compound & space group & system & measured & method & result \\
\hline
L12 ZrIr₃ & No. 221 & - & - & PBEsol & bulk resistivity at room temperature 10.2 μΩ cm \\
MgBr₂ & No. 166 & - & MgBr2 (P-3m1): band gap 8.2 eV & HSE06 & calculated band gap E_g 5.60 eV \\
B3 BeS & - & - & density 2.36 g/cm³ (cubic, 298 K), cohesive energy 824 kJ/mol (heats of formation) & r2SCAN & mass per unit volume 2.36 g/cm^3; energy above the convex hull of competing phases -1222 meV per atom; cohesive energy per atom 4.60 eV per atom \\
CdGeN₂ & No. 166 & - & - & mBJ & calculated smallest direct gap 1.986 eV \\
N2S5F2 & P1 & - & - & r2SCAN+rVV10 & mass per unit volume 2.22 g/cm^3; energy above the convex hull of competing phases 420 meV per atom; cohesive energy per atom 3.07 eV per atom \\
TiAu₄ & No. 87 & - & - & PBE & net spin moment 0.00 μB/atom \\
Na₃TlSe & No. 139 & - & - & r2SCAN+rVV10 & transparency bandwidth above the lowest plasmon energy 0.14 eV; spectral bandwidth of optical hyperbolicity 1.78 eV; C* (CIE L*C*h) 42; CIELAB lightness 84; red–green coordinate a* -8; b* color value (+ yellow, − blue) 41 \\
rutile TiO₂(110) & - & 16.2 Å thick & TiO2 (rutile, P42/mnm): mean surface energy 2.2 J/m² (calorimetry) & LDA & surface formation energy 0.97 J m⁻² \\
Ba₃NiS₅ & No. 140 & - & - & r2SCAN & average volume per atom 26.7 A^3/atom \\
Li3SbS4 & I-42m & - & - & r2SCAN & mass per unit volume 2.58 g/cm^3; energy above the convex hull of competing phases -25 meV per atom; cohesive energy per atom 3.38 eV per atom \\
NaGe₃P₃ & No. 26 & - & - & PBE & mass per unit volume 3.38 g/cm^3; energy above the convex hull of competing phases -20 meV per atom; cohesive energy per atom 3.44 eV per atom \\
Bi₂SnSe₄ & No. 12 & - & - & r2SCAN, of the electrons alone, at long wavelengths & birefringence Δn 0.597; index of refraction (n) 4.405 \\
U₃Ir₄Ge₄ & No. 71 & - & - & PBEsol & mass per unit volume 14.93 g/cm^3; N(E_F) 1.47 per eV per atom \\
rock-salt BaTe & - & under biaxial strain of +2% in the (110) plane & unstrained BaTe (Fm-3m): volume 42.62 Å³/atom (diffraction) & PBE+D3(BJ) & average volume per atom 43.6 A^3/atom \\
CoRh₈ & No. 139 & - & - & r2SCAN & mass per unit volume 12.07 g/cm^3; cohesive energy per atom 5.33 eV per atom; N(E_F) 1.26 per eV per atom \\
CsMg4Bi3 & P4/mmm & - & - & HSEsol & calculated direct gap E_g^dir 1.25 eV; mass per unit volume 5.42 g/cm^3; energy above the convex hull of competing phases -47 meV per atom \\
Sr₃TiVO₇ & No. 107 & - & - & r2SCAN+U & mass per unit volume 5.13 g/cm^3; energy above the convex hull of competing phases -1 meV per atom \\
Cs₂CuCoS₂Cl & No. 66 & - & - & r2SCAN & mass per unit volume 4.52 g/cm^3; energy above the convex hull of competing phases 1 meV per atom; cohesive energy per atom 3.64 eV per atom \\
KZnPS4 & I-4 & - & - & r2SCAN+rVV10 & pressure coefficient of the mean refractive index 22.75 10⁻³ per GPa; maximum stress-optic coefficient 20.39 per TPa; maximum acousto-optical figure of merit n⁶p²/(ρv³) for longitudinal sound waves 19.98 10⁻¹⁵ s³/kg; largest Brillouin scattering figure of merit n⁷p²/ρv 681 10⁻⁹ m² s/kg \\
ZnSe & - & under biaxial strain of +1.6% in the (001) plane & - & Stillinger-Weber (force field) & lowest ω_opt(Γ) (< 0 if imaginary) 331.3 cm^-1 \\
LiAuSn & No. 194 & - & - & r2SCAN+rVV10 & enthalpy of formation -0.42 eV per atom \\
antifluorite Mg₂C & - & - & - & r2SCAN+rVV10 & average volume per atom 13.2 A^3/atom \\
ordered Ga₀.₅Al₀.₅N & No. 166 & under biaxial strain of +1% in the (112̄0) plane & - & PBEsol & c 14.48 Å; mass per unit volume 5.746 g/cm^3; avg. NN distance r_NN 2.062 Å; shortest N–neighbor distance in the first coordination shell 2.047 Å; longest N bond length in the first coordination shell 2.118 Å; (112̄0) out-of-plane strain -0.355 % \\
zinc-blende SiC & - & under biaxial strain of -3.6% in the (001) plane & unstrained SiC (cubic, F-43m): density 3.2 g/cm³ (298 K) & PBEsol & mass per unit volume 3.385 g/cm^3; avg. NN distance r_NN 1.857 Å; shortest C–neighbor distance in the first coordination shell 1.857 Å; longest C bond length in the first coordination shell 1.857 Å; (001) out-of-plane strain 2.430 % \\